Calculated properties

1. ZrZnCu₄ (F4̄3m, cubic), on the lattice of ZrAuCu4: r2SCAN meta-GGA avg. NN distance r_NN 2.581 angstrom, average distance from the Zn site to its 16 nearest neighbors 2.900 angstrom
2. P₂O₃F₄ (Pcca, orthorhombic): r2SCAN+rVV10 cell volume per atom 13 Å³/atom
3. Rb₂Hg₂IrO₆ (P1̄, triclinic): r2SCAN meta-GGA energy above the hull (EAH) 37 meV/atom, cohesive energy (E_coh) 3.33 eV/atom, mass density 7.24 g/cm3, DFT+SOC formation energy -0.918 eV/atom
4. Ga3Al2AsSb4 (R3m), -2.4% uniaxial strain along [0001], other dimensions held: DFT-LDA density of states within about 0.2 eV of the Fermi energy 0.050 states/eV per atom
5. NbPd₄Pt₄ (I4/mmm, tetragonal): r2SCAN meta-GGA ε_2^inter(0.5 eV) 80, ε_2^inter(0.75 eV) 55, ε_2^inter(1 eV) 44, ε_2^inter(1.25 eV) 43, ε_2^inter(1.5 eV) 43, ε_2^inter(2 eV) 33
6. C12H8CuN6O7 (C2/c): r2SCAN+rVV10 VB1–VB2 splitting in the spin channel of the VBM 0.00 eV, energy spacing ΔE between the α- and β-spin valence-band tops 0.22 eV
7. Fe₂Pd₆Cu (Fmmm, orthorhombic): r2SCAN meta-GGA B_0 176 GPa
8. film of Cu₂S (102) [P4₃2₁2] on GeSe (100) [Pnma]: r2SCAN+rVV10 with HSE06 band edges valence band discontinuity ΔE_v (positive if higher in Cu₂S) 0.15 eV, conduction band discontinuity ΔE_c (positive if higher in Cu₂S) 0.13 eV
9. (NO)(B2F7) (P21): HSE06 hybrid DFT calculated E_g (direct) 5.08 eV
10. tetragonal SiS₂, +1.6% biaxial strain in the (110) plane: r2SCAN meta-GGA a-axis length 5.552 angstrom, cell length c 8.833 angstrom, mass density 2.251 g/cm3, avg. NN distance r_NN 2.139 angstrom, minimum first-shell distance around S 2.139 angstrom, longest S bond length in the first coordination shell 2.141 angstrom; vs lab value: unstrained SiS2 (I-42d): a = 5.42, c = 8.718 Å (diffraction); unstrained SiS2 (Ibam): density 2 g/cm³
11. alpha-Fe₆Ga₅: r2SCAN meta-GGA (remark: metallic, and in good metals electrons carry most of the heat) Pugh's ratio B/G 2.04, longitudinal sound velocity 5.34 km/s, shear sound velocity 2.90 km/s, average sound velocity 3.24 km/s, θ_Debye 408 K, κ_L,min 1.1 W m⁻¹ K⁻¹
12. Ta₆Mn₇ (R3̄m, rhombohedral): r2SCAN meta-GGA largest sphere-integrated spin magnetic moment 2.67 Bohr magnetons
13. Zn₂TiO₄ (P4₃22, tetragonal), Ti vacancy (VTi), in the growth that favours it most: r2SCAN with HSE06 band edges (remark: further charges may be stable) formation energy (charge -3, Fermi level at VBM) 10.82 eV, formation energy (charge -4, Fermi level at VBM) 12.98 eV
14. Ca₂CrRe₂O₁₂ (Pbcn, orthorhombic): r2SCAN meta-GGA ΔH_f -2.3 eV/atom
15. Mg₁₂PdIn₃ (P4/mmm, tetragonal): r2SCAN meta-GGA spectral width of the hyperbolic regime 0.00 eV, average imaginary part of the interband relative permittivity (800–2500 nm) 59
16. Ba₂Pd₆ZnSn (C2/m, monoclinic): r2SCAN meta-GGA ρ × λ (worst axis) 40.5 ×10⁻¹⁶ Ω m²
17. K3Ce3PaSe8 (R-3m): HSE06 hybrid DFT calculated band-gap energy 2.0 eV
18. IrGaSn (I4/mmm, tetragonal): r2SCAN meta-GGA average Bader volume per Ir atom 22.9 Å³, average Bader volume per Ga atom 16.2 Å³, average Bader volume per Sn atom 19.1 Å³
19. La₈AgSn₂ (C2/m, monoclinic): r2SCAN meta-GGA Ag-site V_zz -2.07 ×10²¹ V/m², Ag-site field-gradient asymmetry parameter 0.78, Sn-site V_zz 4.54 ×10²¹ V/m², Sn-site field-gradient asymmetry parameter 0.46
20. C14H40N6O16 (P-1): r2SCAN+rVV10 energy above the hull (EAH) 101 meV/atom, cohesive energy (E_coh) 4.28 eV/atom, mass density 1.50 g/cm3
21. InAl₂P₃ (P3m1, trigonal): rev-vdW-DF2 calculated smallest direct gap 1.827 eV
22. Co4IrGa5 (P4/mmm): r2SCAN meta-GGA density of states at the Fermi level 0.28 per eV per atom
23. TiRh₂Al₃ (P4/mmm, tetragonal): DFT (PBEsol) cell volume per atom 14 Å³/atom
24. Rb₂TlInO₄ (P2/m, monoclinic): r2SCAN meta-GGA ΔH_f -1.4 eV/atom